Simulation summary

CdP2 (Pna2_1, no. 33) | r2SCAN shifted to the HSE06 gap | n_a(589 nm): 3.19 | refractive index n_b at 589 nm: 3.26 | index of refraction along c at a wavelength of 589 nm: 3.31 [observed: CdP2 (P43212): refractive index = 3.422 (single crystal, at 632.8 nm, in the basal plane, 293 K), refractive index = 3.281 (single crystal, at 632.8 nm, along c, 293 K)]
tetragonal Bi2O2Se (101) covered by cubic Si (111) | r2SCAN+rVV10 | d_min (film–substrate): 1.66 Å
hcp Lu (0001) covered by hexagonal Ti2AlC (0001) | r2SCAN+rVV10 | work of separation W_sep: 3.36 J m-2 | d_min (film–substrate): 2.95 Å | ΔΦ (Ti2AlC relative to Lu): 1.25 eV
Pd2SrGe2 (P4/nmm, no. 129) | r2SCAN | mean Bader charge on strontium atoms: 1.41 e | mean Bader charge on palladium atoms: -0.69 e | mean Bader charge on germanium atoms: -0.02 e